First-principles data

| Formula | Symmetry | Case | experiment | Functional | Remark | Result |
|---|---|---|---|---|---|---|
| tetragonal HgGeSb2 | No. 122 | (110) slab, 11.2 Å thin film | - | DFT (r2SCAN) | - | mean NN distance 2.672 Å; height difference between the highest and lowest nuclei in the film 10.10 Å; separation of the closest pair of atoms 2.567 Å |
| tetragonal Au5Zn4Ge | No. 123 | (110) slab, 9.1 Å thin film | - | DFT (PBEsol) | - | mean NN distance 2.678 Å; height difference between the highest and lowest nuclei in the film 7.157 Å; separation of the closest pair of atoms 2.613 Å |
| antiperovskite Mn4N | No. 221 | under uniaxial strain of +1.5% in the [001] direction, other dimensions fixed | - | DFT (r2SCAN) | - | mean NN distance 2.163 Å; min. Mn–1NN distance 1.992 Å; longest Mn bond length in the first coordination shell 2.838 Å |
| tetragonal Nb5W3 | No. 123 | (110) slab, 11.4 Å thin film | - | DFT (r2SCAN) | - | mean NN distance 2.733 Å; height difference between the highest and lowest nuclei in the film 9.140 Å; separation of the closest pair of atoms 2.700 Å |
| tetragonal Hf5Os4Co | No. 123 | +3% (001) biaxial strain, out-of-plane dimension fixed | - | DFT (PBEsol) | - | mean NN distance 2.823 Å; min. Co–1NN distance 2.794 Å; longest Co bond length in the first coordination shell 2.794 Å |
| trigonal MoSeTe | No. 156 | same cell size and shape as MnSeTe | - | r2SCAN+rVV10 | - | mean NN distance 2.641 Å; average Mo-site bond length (6 nearest neighbors) 2.672 Å |
| AuNiBi2 | P-3m1 | (10-10) surface, 11.3 Å film | - | DFT (r2SCAN) | - | mean NN distance 2.703 Å; height difference between the highest and lowest nuclei in the film 9.804 Å; separation of the closest pair of atoms 2.688 Å |
| tetragonal Na2Fe2OTe2 | No. 139 | same cell size and shape as Na2Fe2OSe2 | - | DFT (r2SCAN) | - | mean NN distance 2.378 Å; average Te-site bond length (9 nearest neighbors) 2.878 Å |
| cubic Zr6Sn2O | No. 225 | same cell size and shape as Ti6Sn2O | - | DFT (r2SCAN) | - | mean NN distance 2.310 Å; mean radius of the first coordination shell around the zirconium site 2.129 Å |
| rhombohedral La2ZnCrO6 | No. 148 | (11-20) slab, 5.5 Å thin film | - | DFT (r2SCAN) | - | mean NN distance 1.949 Å; height difference between the highest and lowest nuclei in the film 5.075 Å; separation of the closest pair of atoms 1.741 Å |
| hexagonal MnRhAs | No. 189 | uud spin arrangement | - | DFT (PBEsol) | - | mean NN distance 2.460 Å |
| SrSn2S3 | I4/mmm | on the lattice of CaSn2S3 | - | hybrid DFT (HSE06) | - | mean NN distance 2.844 Å; average Sr-site bond length (6 nearest neighbors) 2.911 Å |
| triclinic InPO2S2 | No. 1 | same cell size and shape as GaPO2S2 | - | hybrid DFT (HSE06) | - | mean NN distance 1.781 Å; average In-site bond length (2 nearest neighbors) 2.068 Å |
| SrAl | - | (11-20) film, about 9 Å thick, with Sn for the outermost Al | - | DFT (PBEsol) | - | mean NN distance 2.994 Å; vertical height h between the lowest and highest atoms 7.230 Å; nearest-neighbour separation between a substitutional atom and the host film 2.750 Å |
| SnSi4CGe4 | I-4m2 | +2.25% shear strain between [110] and [001] | - | DFT (r2SCAN) | - | mean NN distance 2.300 Å; min. Sn–1NN distance 2.553 Å; longest Sn bond length in the first coordination shell 2.568 Å |
| cubic CoN | No. 216 | +2% (110) biaxial strain, out-of-plane dimension fixed | - | DFT (r2SCAN) | - | mean NN distance 1.845 Å; min. N–1NN distance 1.845 Å; longest N bond length in the first coordination shell 1.858 Å |
| orthorhombic LaEuAg2Cu2Ge4 | No. 21 | same cell size and shape as SrEuAg2Cu2Ge4 | - | DFT (PBEsol) | - | mean NN distance 2.653 Å; average La-site bond length (16 nearest neighbors) 3.317 Å |
| zircon ScVO4 | - | (110) slab, 12.0 Å thin film | - | hybrid DFT (HSE06) | - | mean NN distance 1.762 Å; height difference between the highest and lowest nuclei in the film 11.48 Å; separation of the closest pair of atoms 1.677 Å |
| orthorhombic CrIr5 | No. 65 | same cell size and shape as CrCu5 | - | DFT (r2SCAN) | - | mean NN distance 2.534 Å; average Ir-site bond length (12 nearest neighbors) 2.583 Å |
| orthorhombic RbAuSe | No. 63 | same cell size and shape as CsAuSe | - | hybrid DFT (HSE06) | - | mean NN distance 2.812 Å; average Rb-site bond length (13 nearest neighbors) 4.019 Å |
| tetragonal Hf3Cu | No. 123 | (110) slab, 6.6 Å thin film | - | DFT (r2SCAN) | - | mean NN distance 2.792 Å; height difference between the highest and lowest nuclei in the film 4.339 Å; separation of the closest pair of atoms 2.703 Å |
| ZrHf3C4 | Cmmm | on the lattice of ZrTa3C4 | - | DFT (r2SCAN) | - | mean NN distance 2.253 Å; average Hf-site bond length (6 nearest neighbors) 2.255 Å |
| rhombohedral In3AlP3As | No. 160 | same cell size and shape as In3AlP3Sb | - | DFT (r2SCAN) | - | mean NN distance 2.517 Å; average As-site bond length (4 nearest neighbors) 2.622 Å |
| tetragonal NbMo7 | No. 123 | sheared by +2.4% between the [100] and [001] axes | - | DFT (r2SCAN) | - | mean NN distance 2.711 Å; min. Nb–1NN distance 2.724 Å; longest Nb bond length in the first coordination shell 2.787 Å |
| orthorhombic Sr2Au | No. 58 | (001) slab, 9.0 Å thin film | - | DFT (r2SCAN) | - | mean NN distance 3.073 Å; height difference between the highest and lowest nuclei in the film 6.719 Å; separation of the closest pair of atoms 3.050 Å |
| Cu2ZnCl4 | P-42m | on the lattice of Cu2ZnBr4 | - | hybrid DFT (HSE06) | - | mean NN distance 2.368 Å; average Cl-site bond length (3 nearest neighbors) 2.411 Å |
| Co4Ni | - | film, in (110) orientation,, t_film ≈ 8 Å, surface ∥ parent {210}_cubic, outermost Co → Ru | - | DFT (PBEsol) | - | mean NN distance 2.424 Å; vertical height h between the lowest and highest atoms 6.991 Å; nearest-neighbour separation between a substitutional atom and the host film 2.414 Å |
| Co | P6/mmm | (0001) surface, 11.2 Å film | - | DFT (PBEsol) | - | mean NN distance 2.300 Å; height difference between the highest and lowest nuclei in the film 9.444 Å; separation of the closest pair of atoms 2.250 Å |
| tetragonal SrZn2Al2 | No. 139 | (100) slab, 6.3 Å thin film | - | DFT (r2SCAN) | - | mean NN distance 2.685 Å; height difference between the highest and lowest nuclei in the film 4.372 Å; separation of the closest pair of atoms 2.445 Å |
| orthorhombic Cl | No. 64 | - | a = 6.24, b = 4.48, c = 8.26 Å (113 K, diffraction, on the paper's own axes) | r2SCAN+D3(BJ) | doubtful | mean NN distance 2.000 Å; a-axis lattice constant 6.278 Å; length of lattice vector b 4.061 Å; shortest interatomic distance involving Cl 2.000 Å |
| monoclinic ZrTa6C7 | No. 12 | +3% (001) biaxial strain, out-of-plane dimension fixed | - | DFT (r2SCAN) | - | mean NN distance 2.264 Å; min. Zr–1NN distance 2.336 Å; longest Zr bond length in the first coordination shell 2.363 Å |
| K2AgAuS2 | C2/m | (100) surface, 12.1 Å film | - | hybrid DFT (HSE06) | - | mean NN distance 2.633 Å; height difference between the highest and lowest nuclei in the film 13.97 Å; separation of the closest pair of atoms 2.308 Å |